orthorhombic lithium metaborate dihydrate (Pbca, #61), at T = 300 K by r2SCAN => cubic forces at classical thermal displacements percent of harmonic 16
monoclinic C$_{15}$H$_9$ClO (P2$_1$, #4) by r2SCAN+rVV10 => quadrupole coupling size (Cl) 67.1 MHz, highest NQR line (Cl) 33.6 MHz
2H beta-copper(I) thiocyanate (21$\bar{3}$0), CuSCN-terminated, with CuSCN beneath, from the bulk band edges by HSE06 => surface ionization energy 5.5 eV; vs observed: CuSCN (P63mc): surface ionisation energy = 5.67 eV (film, UPS)
orthorhombic Al$_4$AuPdSr$_2$ (Amm2, #38) by r2SCAN => electrons per atom (filled shells, Pd 4d) 9.4, band centre from the Fermi level (filled shells, Pd 4d) -3.93 eV, electrons per atom (filled shells, Au 5d) 9.6, band centre from the Fermi level (filled shells, Au 5d) -5.83 eV, electrons per atom (filled shells, Al 3p) 2.5, band centre from the Fermi level (filled shells, Al 3p) -2.69 eV
rhombohedral NiLiK$_2$Br$_6$ (R$\bar{3}$m, #166) by r2SCAN+U+rVV10 => field gradient Vzz (Li) 0.02 ×10²¹ V/m²
alpha-lithium boron nitride by r2SCAN => distance to the next valence band 0.00 eV
monoclinic RuGdO$_4$ (C2/c, #15), at T = 300 K by r2SCAN => cubic forces at classical thermal displacements percent of harmonic 16, four phonon percent of heat carrying phonons scattering 4, tunnelling percent of conductivity 3
monoclinic GaMnBaF$_7$ (C2/c, #15), at T = 300 K by r2SCAN+U => frequency below which heat is carried in 100 nm grains (50%) 43 cm-1, frequency below which heat is carried in 100 nm grains (90%) 304 cm-1
tetragonal Ag$_4$Y$_3$Sr (P4/mmm, #123) by r2SCAN => absorption of a small sphere in water (400 to 700 nm) 35 μm²/μm³, absorption of a small sphere in water (700 to 1350 nm) 7.8 μm²/μm³
largely disordered Zr3Cr on amorphous HfO2 with 4.5 O/nm² between them by r2SCAN with HSE06 band edges (remark: a learned potential made the glass; doubtful) => hole barrier 4.396 eV
monoclinic HfSe$_2$S (P2$_1$/m, #11) by HSE06 => calculated band gap 1.2 eV
orthorhombic lanthanum aluminate (Cmcm, #63), Al$_{\mathrm{i}}$ defect by HSE06 => transition level above valence band (+3/+1) 4.39 eV, transition level below conduction band (+3/+1) 1.69 eV
monoclinic Ga$_2$Sr$_3$P$_4$ (100) (C2/c, #15) by r2SCAN+rVV10 => surface energy 0.8 J/m2
rhombohedral ZnLa$_3$N (0001) (R$\bar{3}$c, #167), terminated by half a plane of N, with La$_3$Zn beneath by r2SCAN+rVV10 => work function 3.1 eV
cubic Pt$_3$Co (Pm$\bar{3}$m, #221) by revPBE+D3 => spin moment of Co 2.06 μB, spin moment of Pt 0.11 μB; vs observed: ordered moment = 1.64 μB (Cu3Au type, for Co, atomically ordered), ordered moment = 0.26 μB (L1_2 ordered, for Pt, bulk, chemically ordered, polarized neutron scattering)
cubic Zn$_2$AuHf (F$\bar{4}$3m, #216) by MACE-MPA-0 (machine-learned potential) => lowest optical phonon at the zone centre (negative if imaginary) 105.1 cm⁻¹
orthorhombic lithium dihydrogen arsenate (Pna2$_1$, #33) by r2SCAN shifted to the HSE06 gap => refractive index at 589 nm (along a) 1.54, refractive index at 589 nm (along b) 1.59, refractive index at 589 nm (along c) 1.60
cubic Cr$_4$InMgSe$_8$ (100) (F$\bar{4}$3m, #216), In-terminated, with 2 Se beneath and, on the other side, terminated by 2 Se, with 2 Cr beneath by r2SCAN => mean surface energy 0.58 J/m², mean tensile surface stress averaged over directions 1.5 N/m
H8NC3Cl (P21/c), +1.2% uniaxial strain along [010] by r2SCAN+D3(BJ)-ATM => static permittivity 4
Y2GeTe (R-3m) by r2SCAN+rVV10 => states at the Fermi level 0.11 per eV per atom
rhombohedral CaCAs$_2$ (R$\bar{3}$m, #166) by PBEsol => elastic constant C44 -2.06 GPa
Sc5Pd2Pt5 (C2/m) by r2SCAN => interband ε2 (3 eV) 8.3, interband ε2 (5 eV) 13
tetragonal AuAgHf$_4$ (P4/mmm, #123) by r2SCAN => wavelength (dip in reflectance) 580 nm, reflectance (dip in reflectance) 48 %
orthorhombic Ag$_4$Y$_3$Ge$_4$ (Immm, #71) by r2SCAN => plasma energy 3.0 eV, root mean square Fermi speed 0.58 ×10⁶ m/s, states of both spins at Fermi level 0.20 per eV per atom, electron phonon coupling lambda 0.24, transport electron phonon coupling 0.24, phonon energy below which half of the transport coupling lies 13 meV
rhombohedral V$_2$Ba$_3$S$_8$ (R$\bar{3}$m, #166) by r2SCAN+rVV10 => gap slope with pressure -15.5 meV/GPa, calculated gap slope with log volume 0.68 eV, calculated least direct gap slope with log volume 0.52 eV, hydrostatic bulk modulus 44.0 GPa
orthorhombic Ga$_5$Ag$_2$Ca (Immm, #71) by r2SCAN => states at the Fermi level 0.25 per eV per atom
monoclinic CoTi$_2$Zr$_2$ (C2/m, #12) by r2SCAN => interband ε2 (3 eV) 18, interband ε2 (5 eV) 8.8
hexagonal Zr$_5$Si$_3$B (P6$_3$/mcm, #193) by r2SCAN => absorption of a small sphere in water (400 to 700 nm) 11 μm²/μm³, absorption of a small sphere in water (700 to 1350 nm) 6.1 μm²/μm³
orthorhombic Au$_2$Pd$_8$Te (Immm, #71) by r2SCAN => resistivity times mean free path along worst axis 18.0 ×10⁻¹⁶ Ω m²
Zr6RuAs2 (P-62m) by r2SCAN => states at the Fermi level per eV per atom of its element (Zr 4d) 1.20, states at the Fermi level per eV per atom of its element (Ru 4d) 0.83, states at the Fermi level per eV per atom of its element (As 4s) 0.013, states at the Fermi level per eV per atom of its element (As 4p) 0.10
BaCu2Se2 (Pnma) by r2SCAN => mean phonon frequency (Ba) 90 cm-1, mean phonon frequency (Cu) 101 cm-1, mean phonon frequency (Se) 140 cm-1
tetragonal GaCoHf$_4$ (I422, #97) by r2SCAN + SOC => orbital moments (spins along c, Co) 0.074 μB, orbital moments (spins along a, Co) 0.079 μB